Simulation summary

| formula | symmetry | case | experiment | method | remark | result |
|---|---|---|---|---|---|---|
| C4H3BrN2 | P21/c | - | - | ωB97X | - | calculated smallest direct gap 9.368 eV |
| SrLuCuS3 | Cmcm | electrons | - | HSE06 with spin–orbit coupling | - | Seebeck coefficient at 600 K (doping 1e+18 per cm³) -514 μV/K; Seebeck coefficient at 600 K (doping 1e+19 per cm³) -318 μV/K; Seebeck coefficient at 600 K (doping 1e+20 per cm³) -140 μV/K |
| Ba3Ta2VO9 | P-3m1 | at 600 K | - | r2SCAN+U | - | lattice thermal conductivity (a) 3.9 W/(m K); lattice thermal conductivity (b) 3.9 W/(m K); lattice thermal conductivity (c) 3.3 W/(m K) |
| SrCu4Ge2 | Cmmm | - | - | r²SCAN | - | field gradient Vzz (Sr) 0.40 ×10²¹ V/m²; field gradient's asymmetry (Sr) 0.80; quadrupole coupling size (Sr) 2.96 MHz; highest NQR line (Sr) 0.467 MHz; field gradient Vzz (Ge) 10.2 ×10²¹ V/m²; field gradient's asymmetry (Ge) 0.04 |
| tetragonal BaMgRhSi | P4/nmm | - | - | r²SCAN | - | interband ε2 (3 eV) 9.1; interband ε2 (5 eV) 3.9 |
| tetragonal Ti3Si | I4/mmm | - | - | r²SCAN | - | volume 15.6 Å³ per atom |
| monoclinic BiPS4 | P21/c | - | - | r2SCAN shifted to the HSE06 gap with spin–orbit coupling | - | refractive index at long wavelengths 2.75; electronic permittivity 7.55; refractive index at 589 nm 3.15; birefringence at long wavelengths 0.288; birefringence at 589 nm 0.417; onset of direct absorption at 1 per μm 2.42 eV |
| rhombohedral Na6OCl4 | R-3c | - | - | r2SCAN shifted to the HSE06 gap | - | refractive index at 589 nm (across c) 1.60; refractive index at 589 nm (along c) 1.59 |
| orthorhombic WMoSe4 | Cmm2 | - | Mo0.5W0.5Se2 (monolayer, P63/mmc): optical gap = 1.57 eV (monolayer, 300 K, photoluminescence) | GW (G0W0 from r2SCAN) | - | calculated band gap 1.40 eV |
| AgIn3P2Se2 | P-4m2 | holes | - | HSE06 with spin–orbit coupling | - | Seebeck coefficient at 300 K (doping 1e+18 per cm³) 498 μV/K; Seebeck coefficient at 300 K (doping 1e+19 per cm³) 312 μV/K; Seebeck coefficient at 300 K (doping 1e+20 per cm³) 159 μV/K; Seebeck coefficient at 300 K (doping 1e+21 per cm³) 60 μV/K |
| tetragonal ZnBeSe2 | I-42d | temperature: 300 | - | r2SCAN+rVV10 | - | lattice thermal conductivity in its best direction at 300 K by the Boltzmann equation in r2SCAN 18.78 W/(m K); mean lattice thermal conductivity with one isotope of each element at 300 K by the Boltzmann equation in r2SCAN 19.98 W/(m K); share of the heat-carrying phonons' scattering that is by four-phonon collisions at 300 K by the Boltzmann equation in r2SCAN 8.3 %; free path beyond which half of the heat is carried at 300 K by the Boltzmann equation in r2SCAN 176.9 nm; lattice thermal conductivity along a at 300 K by the Boltzmann equation in r2SCAN 18.78 W/(m K); lattice thermal conductivity along b at 300 K by the Boltzmann equation in r2SCAN 18.78 W/(m K) |
| hexagonal Hf5Ge3 | P63/mcm | - | - | r²SCAN | - | electrons per atom (filled shells, Hf 5d) 3.1; band centre from the Fermi level (filled shells, Hf 5d) -2.28 eV; electrons per atom (filled shells, Ge 4s) 1.3; band centre from the Fermi level (filled shells, Ge 4s) -9.44 eV; electrons per atom (filled shells, Ge 4p) 3.0; band centre from the Fermi level (filled shells, Ge 4p) -3.34 eV |
| orthorhombic V2MoRu5 | Fmm2 | - | - | r²SCAN | - | bulk modulus 277 GPa |
| monoclinic Hf2Ga2Al3 | C2/m | - | - | r²SCAN | - | elastic constant (C44) 110 GPa; elastic constant (C55) 74.2 GPa; elastic constant (C66) 84.2 GPa; elastic constant (C15) 7.7 GPa; elastic constant (C25) -2.2 GPa; elastic constant (C35) -6.4 GPa |
| tetragonal Cu2ZnSnS4 | I-4 | - | - | r²SCAN | - | rms displacement along one axis (S, 0 K) 5.0 pm; rms displacement along one axis (S, 300 K) 9.3 pm; rms displacement along one axis (Cu, 0 K) 5.3 pm; rms displacement along one axis (Cu, 300 K) 12.4 pm; rms displacement along one axis (Zn, 0 K) 4.8 pm; rms displacement along one axis (Zn, 300 K) 10.6 pm |
| Mg2PdSn2 | I41/amd | - | - | r²SCAN | - | interband ε2 (3 eV) 24; interband ε2 (5 eV) 6.1 |
| triclinic CuZnP2O7 | P-1 | - | - | r2SCAN+U | - | energy above hull 10 meV/atom; density 4.10 g/cm³ |
| monoclinic RbMo2O2F9 | P2/c | - | - | r2SCAN+rVV10 | - | field gradient Vzz (Rb) -0.77 ×10²¹ V/m²; field gradient's asymmetry (Rb) 0.06; quadrupole coupling size (Rb) 2.49 MHz; highest NQR line (Rb) 1.24 MHz; field gradient Vzz (Mo) -1.40 ×10²¹ V/m²; field gradient's asymmetry (Mo) 0.94 |
| KTcBr6Cl | P1 | - | - | r2SCAN+rVV10 shifted to the HSE06 gap | - | calculated onset above band gap 0.03 eV; onset of direct absorption at 10 per μm 2.55 eV; direct absorption at 589 nm 0.00 per μm; efficiency of an ideal solar cell 0.5 μm thick by direct absorption 15.4 % |
| monoclinic Y5ScN6 | C2/m | - | - | r2SCAN with spin–orbit coupling | The undoped crystal's own electrons and holes change the coefficient by 10 μV/K or more up to 10¹⁸ per cm³ at 600 K and up to 10¹⁹ at 900 K, and the second set's often at heavier doping and lower temperature too. Those values, of which some even have their sign reversed, hang on the gap, and on giving electrons and holes the same relaxation time. r2SCAN usually makes a gap too narrow. HSE06 gives these bands a gap of 1.05 eV | undoped Seebeck coefficient (best conducting, 300 K) -457 μV/K; undoped Seebeck coefficient (best conducting, 600 K) -231 μV/K; undoped Seebeck coefficient (best conducting, 900 K) -155 μV/K; undoped Seebeck coefficient (second, 300 K) -454 μV/K; undoped Seebeck coefficient (second, 600 K) -230 μV/K; undoped Seebeck coefficient (second, 900 K) -154 μV/K |
| monoclinic K2Cr4O13 | Pc | - | - | r2SCAN+U with independent particles and r2SCAN+U's gap | - | spread of the onset of absorption between polarisations 0.18 eV; electronic permittivity by independent particles 4.50; absorption coefficient at 589 nm 0.00 per μm; limiting solar efficiency of a film 50 nm thick 5.8 % |
| cubic Na3SbO3 | I-43m | - | - | r²SCAN | - | bulk over shear modulus 1.39; longitudinal sound speed 4.89 km/s; transverse sound speed 2.96 km/s; mean sound speed 3.27 km/s; Debye temperature 394 K; minimum lattice thermal conductivity 0.98 W/(m K) |
| trigonal Ti2TaS6 | P-31m | - | - | r2SCAN+rVV10 | - | exfoliation energy 22.2 meV/Å²; exfoliation energy 74 meV/atom; layer states at Fermi level 0.42 per eV per atom; layer work function 5.53 eV; layer thickness between outermost nuclei 2.90 Å |
| ReAlGe | I4mm | - | - | r2SCAN shifted to the HSE06 gap with spin–orbit coupling | - | refractive index at 589 nm (across c) 4.39; refractive index at 589 nm (along c) 5.20 |